Calculated properties

With r2SCAN+rVV10, we obtain for YBr<sub>3</sub>Cl<sub>6</sub> in R-3, rhombohedral a calculated energy band gap of 2.62 eV.

As measured, SrCO3 (Pnma) has a highest zone-centre phonon of 1546 cm⁻¹ (298 K, Raman spectroscopy). Calculations on SrCO<sub>3</sub> in P6<sub>3</sub>mc, hexagonal with DFT (r2SCAN) yield a maximum phonon frequency ω<sub>max</sub> at the Gamma point (no NAC) of 1472 cm-1, a phonon frequency ω of the strongest Raman-active mode with 120 < ω < 400 cm⁻¹ of 151 cm-1, a dS/dΩ of the strongest Raman line within 120–400 cm⁻¹ of 98.4 10⁻⁹ per cm and steradian, a total Raman efficiency S<sub>tot</sub> in the 120–400 cm⁻¹ window without LO lines of 142.9 10⁻⁹ per cm and steradian and a peak area of the strongest Raman mode in the 120–400 cm⁻¹ region normalized to the area of the entire spectrum of 50 %.

Calculations on Mg<sub>2</sub>BeF<sub>6</sub> in P-31m, trigonal with r2SCAN0 yield a calculated minimum direct energy gap of 11.30 eV, a ρ<sub>calc</sub> of 3.48 g/cm^3 and an energy above the convex hull of competing phases of 218 meV atom⁻¹.

Measurements on unstrained AlSb (F-43m) find a smallest direct gap of 2.22 eV (300 K, optical). Calculations on AlSb in F-43m, cubic (+3% [110] uniaxial strain) with rSCAN yield a calculated direct gap E<sub>g</sub>,dir of 1.701 eV.

Experimentally, V2O3 (monoclinic, antiferromagnetic insulator, C2/c) has a band gap of 0.75 eV (single crystal, optical conductivity). Calculations on corundum-type V2O3 in R-3c with hybrid DFT (HSE06) yield a calculated energy band gap of 1.59 eV.

Calculations on SrB<sub>2</sub>O<sub>4</sub> in C2/c, monoclinic with DFT (r2SCAN) yield a formation enthalpy of -2.91 eV/atom.

Calculations on BaMg<sub>3</sub>S<sub>4</sub> in Pm, monoclinic with DFT (r2SCAN) (remark: without LO-TO splitting) yield a highest optical phonon frequency at Γ of 396 cm-1.

Calculations on CsCu6P2 in P4/mmm with r2SCAN+rVV10 yield a ρ<sub>calc</sub> of 6.08 g/cm^3, an energy above the convex hull of competing phases of 17 meV atom⁻¹, an E<sub>coh</sub> of 3.81 eV/atom and a Fermi-level density of states of 0.33 per eV per atom.

With MACE-MPA-0 (machine-learned potential), we obtain for rutile IrO<sub>2</sub> a lowest zone-center optical phonon frequency (negative if imaginary) of 132.2 cm-1.

Calculations on Sc2MoC2N in P63/mmc with DFT (r2SCAN) (remark: the magnetic order is undecided) yield a magnetization M of 0.00 μ_B/atom.

With r2SCAN+U, we obtain for perovskite NaMoO<sub>3</sub> a magnetization M of 0.00 μ_B/atom.

With HSE06, with the vacuum from r2SCAN+rVV10, we obtain for a (001) slab of NbSe<sub>2</sub>Br<sub>2</sub> in P-1, triclinic a surface ionization energy I from DFT-HSE06 of 5.71 eV and a surface hybrid-functional (HSE06) electron affinity at the most stable facet of 3.86 eV.

Calculations on antifluorite Li2Se in Fm-3m with DFT (PBEsol) yield a lowest zone-center optical phonon frequency (negative if imaginary) of 285.3 cm-1, an average κ<sub>L</sub> at 300 K of 10.75 W/m-K and an isotropic average of the lattice thermal conductivity tensor at 300 K in the absence of isotopic disorder of 11.74 W/m-K.

Calculations on LaHfO<sub>2</sub>N in I2<sub>1</sub>2<sub>1</sub>2<sub>1</sub>, orthorhombic with hybrid DFT (HSE06) yield an average volume per atom of 13.9 Å^3/atom.

With r2SCAN+rVV10, we obtain for TiMoCo2Si2 in Pmn21 an average volume per atom of 12.4 Å^3/atom.

With DFT (r2SCAN), we obtain for the (10-10) surface of hcp Hf in P63/mmc (5.5 Å film) (remark: doubtful: it includes the strain energy of another functional's geometry) a surface energy σ of 2.12 J/m2.

With DFT (r2SCAN), we obtain for hcp Ag in P63/mmc a resistivity–mean free path product in the basal plane of 8.249 10⁻¹⁶ Ω m² and a ρλ along the c-axis of 8.890 10⁻¹⁶ Ω m².

With hybrid DFT (HSE06), we obtain for LiCoSeS in P3m1, trigonal a calculated minimum direct energy gap of 2.20 eV.

With DFT (PBE), we obtain for Na<sub>4</sub>HF<sub>3</sub> in Pm-3m, cubic a formation enthalpy of -2.20 eV/atom.

Calculations on BiGaAlTe<sub>2</sub> in P3m1, trigonal (temperature: 300) with Boltzmann equation in PET-MAD (on a structure that the potential relaxed and DFT didn't) yield a mean phonon thermal conductivity κ<sub>ph</sub> at 300 K from the Peierls-Boltzmann equation with a learned interatomic potential of 5.90 W/m-K, a lattice thermal conductivity along the most conductive direction at 300 K from the Boltzmann transport equation with a machine-learned potential of 8.80 W/m-K, a lowest directional lattice thermal conductivity at 300 K from the Boltzmann transport equation with a machine-learning interatomic potential of 0.10 W/m-K, a κ<sub>ph</sub> anisotropy ratio (max/min, 300 K, MLFF + BTE) of 63.71, a κ<sub>L</sub>,avg (300 K, isotopically pure, BTE, MLIP) of 6.30 W/m-K and a MLIP-BTE average phonon linewidth normalized by frequency at 300 K of 1.1 %.

Calculations on LaYB<sub>4</sub>C<sub>4</sub> in P4/m, tetragonal with DFT (r2SCAN) yield a ρ<sub>calc</sub> of 4.84 g/cm^3, an energy above the convex hull of competing phases of 19 meV atom⁻¹, an E<sub>coh</sub> of 6.82 eV/atom and a Fermi-level density of states of 0.18 per eV per atom.

When Rb2PdI6 (Fm-3m) is measured, the volume is 38.87 Å³/atom (diffraction). Calculations on vacancy-ordered double perovskite Rb₂PdI₆ with HSEsol yield an average volume per atom of 38.5 Å^3/atom.

With PET-OMat-S (machine-learned potential), we obtain for MgCu<sub>2</sub>Ge in Fm-3m, cubic a lowest zone-center optical phonon frequency (negative if imaginary) of 94.61 cm-1.

With DFT (r2SCAN), we obtain for Rb<sub>2</sub>Li<sub>2</sub>HfSe<sub>4</sub> in P4<sub>2</sub>/mcm, tetragonal a calculated energy band gap of 2.98 eV.